compound  space group  system  theory  volume [Å^3/atom]  measured
antifluorite Li2Se  Fm-3m  -  BLYP  18.7  volume = 18.05 Å³/atom (diffraction)
NH4Sb4F13  I-4  -  r2SCAN  13.4  -
InCaSr2N  P4/mmm  -  r2SCAN+rVV10  27.3  -
ZrFe2SiP  I4mm  -  r2SCAN  13.2  -
BaLa2In2S7  Pbam  -  r2SCAN  24.9  -
GaMgB4  Immm  -  PBEsol  9.3  -
β-Ge3N4  P6_3/m  -  r2SCAN+D4  12.2  -
Fe15V4Ti5Si8  F-43m  -  r2SCAN  11.4  -
Te  P3_121  -1.2% [0001] uniaxial strain  r2SCAN  36.3  unstrained Te (P3121): volume = 34.00 Å³/atom (diffraction)
CdPt3  P-6m2  -  r2SCAN+rVV10  16.0  -
Ni7HgBa8F32  P1  -  r2SCAN+U  15.0  -
NiTaTi2  P4/mmm  -  r2SCAN  15.5  -
Ga2Mg3Sr  C2/m  -  vdW-DF-cx  23.9  -
Ga3Rh8Ti5  Cm  -  r2SCAN  14.2  -
Zr2Se  P4/nmm  -  revTPSS  21.0  Zr2Se (Pnnm): volume = 19.98 Å³/atom (diffraction)
GaPdNiSrSi  Pma2  2/2 superlattice  PBEsol  17.5  -